[DFT-r2SCAN] CaCd2P2 in P-3m1: phosphorus electric field gradient (V_zz) = -0.086 ×10²¹ V/m², P-site field-gradient asymmetry parameter = 0.00
[DFT-r2SCAN] HfCoPt2 in I4/mmm: density of electronic states at ε_F = 0.41 per eV per atom
[DFT-r2SCAN] hexagonal Al3AgTa2 in P6_3/mmc: reflectance at a wavelength of 450 nm = 49 %, reflectance at a wavelength of 550 nm = 55 %, reflectance at a wavelength of 633 nm = 52 %, reflectance at a wavelength of 650 nm = 52 %
[r2SCAN+rVV10] LiCl in I-43d: cell volume per atom = 19.6 A^3/atom [measured: LiCl (Fm-3m): volume = 17.00 Å³/atom (diffraction)]
[optB86b-vdW] Nb2Ru in Fmmm (remark: doubtful: the average over energy may be far from the value at the Fermi level itself, and can even change the other way): electronic DOS in a window of about ±0.4 eV centered on the Fermi energy = 0.916 states/eV per atom
[r2SCAN+rVV10] Li2C2N8·2H2O in P-1: ΔE_f = -0.48 eV/atom
[DFT-r2SCAN] YNi2Zn2 in I4/mmm: second-order elastic constant C11 = 152 GPa, second-order elastic constant C12 = 72.6 GPa, second-order elastic constant C13 = 107 GPa, second-order elastic constant C33 = 152 GPa, second-order elastic constant C44 = 35.1 GPa, second-order elastic constant C66 = 39.7 GPa
[r2SCAN+rVV10] amorphous Hf40Si34Al26 oxynitride with 50% N (remark: a learned potential made the glass): harmonic specific heat at 500 K = 0.470 kJ/(kg K), harmonic specific heat at 600 K = 0.494 kJ/(kg K)
[DFT-r2SCAN] rhombohedral calcium zirconium borate (CaZr(BO3)2) in R-3, at T = 600 K: phonon frequency below which 50% of the heat is carried = 84 cm-1, phonon frequency below which 90% of the heat is carried = 228 cm-1
[SevenNet-l3i5 (machine-learned potential)] W5Mo3 in P4/mmm: modulus of rigidity (Hill average) = 74.39 GPa, Young's modulus (Voigt–Reuss–Hill average) = 206.3 GPa, single-crystal elastic constant C11 = 412.4 GPa, single-crystal elastic constant C12 = 244.6 GPa, single-crystal elastic constant C13 = 249.0 GPa, single-crystal elastic constant C33 = 413.6 GPa
[DFT-r2SCAN] rhombohedral VSc3Na4Se8 in R-3m: cell volume per atom = 22.5 A^3/atom
[r2SCAN+rVV10 shifted to the HSE06 gap] orthorhombic HgNaCsS2 in Cmme: refractive index extrapolated to infinite wavelength = 2.07, electronic part of the relative permittivity (ε_el) = 4.28, optical constant n at 589 nm = 2.16, birefringence Δn at long wavelengths = 0.180, birefringence (λ = 589 nm) = 0.211, Abbe coefficient = 15
[DD-RSH-CAM] rock-salt SrO in Fm-3m: calculated electronic band gap = 6.20 eV [measured: band gap = 6.0 eV (NaCl type, approximate)]
[DFT-r2SCAN] YCrS3 in Pnma: bulk modulus K = 92 GPa
[DFT-HSE06] monoclinic SnMnLaBaO6 in Cm: calculated smallest direct band-gap energy E_g,dir = 2.69 eV, calculated E_g (with SOC) = 2.11 eV
[DFT-r2SCAN] alpha-Ni2ThP2: density of electronic states at ε_F = 0.48 per eV per atom
[HSE06 + SOC] orthorhombic VAgCaO4 in Pnma, hole-type charge carriers: S (900 K, doping 1e+18 cm⁻³) = 812 μV K⁻¹, S (900 K, doping 1e+19 cm⁻³) = 613 μV K⁻¹, S (900 K, doping 1e+20 cm⁻³) = 415 μV K⁻¹, S (900 K, doping 1e+21 cm⁻³) = 217 μV K⁻¹
[r2SCAN+rVV10] triclinic C16H12MnN2O4 in P-1: Néel point = 3.9 K, T_ord (mean field) = 23 K, asymptotic Curie temperature = -22 K, bandwidth of the spin-wave dispersion = 2.5 meV, maximum spin-wave velocity = 1.8 km/s
[EAM (force field)] monoclinic AgNiCo2 in P2_1/m: cell volume per atom = 12.9 A^3/atom
[r2SCAN+U] tetragonal SnHfMnO6 in P4_2nm, at T = 300 K: median mean free path Λ of thermal energy carriers = 76 nm, median velocity of the phonons responsible for heat conduction = 3.2 km/s, median relaxation time of heat-carrying phonons = 24 ps
[r2SCAN shifted to the HSE06 gap] tetragonal UNa2F8 in I4/mmm: direct optical absorption onset E_onset at 1 μm⁻¹ = 4.82 eV, calculated offset of the absorption onset above the band gap = 0.16 eV, direct optical absorption onset E_onset at 10 μm⁻¹ = 5.06 eV, direct optical absorption coefficient α at λ = 589 nm = 0.00 per μm, η_max of an ideal 0.5 μm thick solar cell (direct transitions only) = 0.0 %
[DFT-r2SCAN] tetragonal hafnium silicate (HfSiO4) in I4_1/amd: average second-order on-site IFC of Hf atoms = 383 N/m, average second-order on-site IFC of Si atoms = 750 N/m, average second-order on-site IFC of O atoms = 326 N/m
[DFT-r2SCAN] tetragonal In5Ru4La9(110) surface in I4/mmm, top layer In, then 2 Ru: work function = 3.57 eV
[DFT-r2SCAN] monoclinic Ir5RhB4(20-1) surface in C2/m, top layer a half layer of Rh, then IrB: surface formation energy = 2.68 J m-2
[rVV10] monoclinic MoZrTi2S8 in P2/m: ΔE_f = -1.28 eV/atom
[DFT-HSE06] orthorhombic W3TiN4(100) surface in Imm2, 4.3 Å slab: work function = 4.09 eV
[DFT-r2SCAN] monoclinic Ti10C9 in C2/c: shear modulus G = 183 GPa, E-modulus = 436 GPa, ν = 0.19, crystal density = 4.80 g/cm³, incompressibility K = 235 GPa, universal anisotropy index A^U = 0.01
[optB86b-vdW] monoclinic Cd2Rb2SSe2 in C2/m: calculated E_g (direct) = 1.212 eV
[DFT-r2SCAN] LaCo2GeB in I4mm: average Bader volume of La = 21.1 Å3, average Bader volume of Co = 12.4 Å3, average Bader volume of Ge = 19.0 Å3, average Bader volume of B = 11.4 Å3
[DFT-HSE06] orthorhombic Cu3AsS4 in Pmn2_1: calculated smallest direct band-gap energy E_g,dir = 0.95 eV, calculated E_g (with SOC) = 0.94 eV, calculated direct gap E_g,dir with spin-orbit coupling included = 0.94 eV [measured: smallest direct gap = 1.44 eV (optical and photocurrent spectra), band gap = 1.3 eV (enargite)]
[HISS] Ta5Al in C2/m, at 9 GPa: calculated electronic band gap = 0.00 eV
[DFT-r2SCAN] cubic GaRhGe in F-43m: N_4d(E_F) of Rh in states/(eV·Rh atom) = 0.63, N_4s(E_F) of Ga in states/(eV·Ga atom) = 0.12, N_4p(E_F) of Ga in states/(eV·Ga atom) = 0.30, N_4s(E_F) of Ge in states/(eV·Ge atom) = 0.14, N_4p(E_F) of Ge in states/(eV·Ge atom) = 0.41